## intermetallic ScMn2Pd5 [I4/mmm]
DFT-r2SCAN results
ρλ along the worst axis: 23.1 ×10⁻¹⁶ Ω m²

## Cs3SrAs2O6 [P-3m1]
DFT-r2SCAN results
absolute value of eQV_zz/h at the arsenic nucleus: 105 MHz
maximum arsenic nuclear quadrupole resonance (NQR) frequency: 52.3 MHz
electric field gradient (EFG) Vzz at oxygen nuclei: 10.6 ×10²¹ V/m²
O-site field-gradient asymmetry parameter: 0.23
absolute value of eQV_zz/h at the oxygen nucleus: 6.56 MHz
maximum oxygen nuclear quadrupole resonance (NQR) frequency: 1.95 MHz

## C18H12Br4 [P-1], ε_biax = +2.4% in the (001) plane, all other strains zero
DFT (LDA) results
calculated smallest direct gap: 1.576 eV

## orthorhombic ZnSiN2 [Pna21]
r2SCAN+D3(BJ)-ATM results
remark: doubtful: it includes the strain energy of another functional's geometry
heat of formation: -1.0 eV/atom

## beta-Si3N4 [P63/m], interstitial H next to interstitial O
DFT-HSE06 results
remark: the host may rearrange around H_i–O_i(-1)
net magnetic moment of the defect with charge -1: 0 μB

## diamond-type C (111)/Ta (110) interface
r2SCAN+rVV10 with HSE06 band edges results
electron barrier height: 4.11 eV

## La2SeF2Cl2 [R-3m], sheet, 2 layers
vdW-DF2 results
cleavage energy Ecl: 0.3 J m-2

## bilayer iridate Sr3Ir2O7 [I4/mmm]
DFT-r2SCAN results
iridium 5d occupation number per atom: 6.7
band center ε_5d − EF of occupied Ir states: -4.17 eV
oxygen 2p occupation number per atom: 5.1
band center ε_2p − EF of occupied O states: -4.29 eV

## intermetallic KAu4Sn6 [Fddd]
DFT-r2SCAN results
ρλ along the worst axis: 58.6 ×10⁻¹⁶ Ω m²

## SrCeAg2F8 (strontium cerium silver fluoride) [Pmmm]
DFT-r2SCAN results
energy separation between the two highest valence bands: 0.13 eV

## AgPdF6 [P-1]
r2SCAN shifted to the HSE06 gap results
calculated onset–gap separation (E_onset − E_gap): 0.05 eV
photon energy at which the direct absorption coefficient reaches 10 μm⁻¹: 2.95 eV
linear absorption coefficient (direct transitions, 589 nm): 0.00 per μm
ideal solar conversion efficiency of a 0.5 micron thick PV cell without phonon-assisted absorption: 12.7 %

## Cs3TlF4 (cesium thallium fluoride) [R3m], (0001) biaxial strain, ε = +1%
DFT-PBEsol results
lowest optical phonon frequency at Γ (imaginary shown as negative): 35.54 1/cm

## NaLiHgSiSe4 [I-4]
DFT-HSE06 results
calculated energy band gap: 1.8 eV

## Sn4SeS3 [Pm], free holes
HSE06 with spin–orbit coupling results
maximum power factor divided by relaxation time at 600 K with a Seebeck coefficient magnitude of at least 100 μV/K: 11 ×10¹⁰ W/(m K² s)

## CdBr2 (cadmium bromide) [R-3m]
r2SCAN and r2SCAN+rVV10 results
static dielectric constant κ: 7
experiment: CdBr2 (C19, R-3m): static permittivity 8.6

## Re2Ti2S3Te5 [P3m1]
r2SCAN+rVV10 results
crystal density: 7.097 g/cm³
avg. NN distance rNN: 2.577 angstrom
a: 3.523 angstrom
unit-cell edge length c: 26.17 angstrom
⟨d⟩ from the Re site to its 6 NNs: 2.557 angstrom

## Mg2Sn5Te8 (magnesium tin telluride) [P-3m1]
DFT-PBEsol results
crystal density: 5.73 g/cm³
energy relative to the most stable decomposition products: 76 meV/atom
electronic DOS g(EF): 0.41 per eV per atom

## ZrMoN (zirconium molybdenum nitride) [P4/nmm]
r2SCAN+DMFT at 600 K, paramagnetic results
mass enhancement m*/m from DFT+DMFT: 1.06
DMFT electronic specific heat coefficient per formula unit: 2.6 mJ/(mol K²)
DMFT local moment μ_loc (instantaneous): 1.717 μB
gap in the paramagnetic DMFT spectral function: 0.0 eV

## intermetallic CaGdNi2Zn [Imm2]
DFT-r2SCAN results
average Bader charge of Ca: 1.27 e
average Bader charge of Gd: 1.28 e
average Bader charge of Ni: -1.02 e
average Bader charge of Zn: -0.51 e

## Zr4Fe2Al5 [P2/m]
DFT-r2SCAN results
electronic density of states at the Fermi level N(EF): 0.49 per eV per atom

## NaCuCo2Cl6 (sodium copper cobalt chloride) [C2/c]
r2SCAN+U+rVV10 results
AFM ordering temperature (TN): 20 K
MFA critical temperature Tc: 41 K
Weiss temperature θW: -40 K
magnon bandwidth: 7.2 meV
fastest spin-wave speed: 3.5 km/s
minimum magnon velocity v_min: 1.9 km/s

## intermetallic AgAu3 [P6_3/mmc]
DFT-r2SCAN results
heat of formation: 0.0 eV/atom

## intermetallic Sr3NiPd8 [R3m]
DFT-PBEsol results
heat of formation: -0.4 eV/atom

## intermetallic Sc4IrBi [P2_1/m]
DFT-r2SCAN results
first-neighbor distance r(Sc–Ir): 2.68 angstrom
first-neighbor distance r(Sc–Bi): 3.01 angstrom

## intermetallic FeZn [P4/mmm]
DFT-r2SCAN results
total magnetic moment per atom: 1.3 Bohr magnetons per atom

## Ti6VZn3Al18 [R-3]
DFT-r2SCAN results
heat of formation: -0.4 eV/atom

## intermetallic Mg7Pb [P-6m2]
DFT-r2SCAN results
calculated energy band gap: 0.0 eV

## Mg2Ga2Se5 (magnesium gallium selenide) [P-3m1]
HSE06 with spin–orbit coupling results
intrinsic Seebeck coefficient along the a axis at 900 K: -548 uV/K
c-axis Seebeck coefficient αc (undoped, T = 900 K): -739 uV/K

## CsRbGeOSeS [C2/m]
r2SCAN+rVV10 shifted to the HSE06 gap results
static refractive index n(0): 1.86
electronic dielectric constant: 3.47
589 nm refractive index: 1.92
Δn (long-wavelength limit): 0.227
birefringence at a wavelength of 589 nm: 0.265
Abbe number: 22

## MgCd2Se3 (magnesium cadmium selenide) [Cmc2_1], (001) biaxial strain, ε = +2%
DFT-HSE06 results
calculated energy band gap: 2.1 eV

## phase II CsNO3
DFT-HSE06 results
heat of formation: -1.0 eV/atom
experiment: formation enthalpy -506.1 kJ/mol (298.15 K, National Bureau of Standards evaluation of thermochemical measurements)

## Na3AsS4 [I-43m]
DFT-r2SCAN results
average volume per atom: 22 A^3/atom